Values from experiment

- B2W (P63/mmc, Z = 4, polycrystal, Guinier X-ray powder diffraction): volume of the conventional unit cell (lab-measured) 107.2 Å³, or 8.93 Å³ per atom
- FePH11C2N2O3F3 (P212121, 92 atoms per cell, 293 K, diffraction): volume of the conventional unit cell (lab-measured) 791.7 Å³, or 8.61 Å³ per atom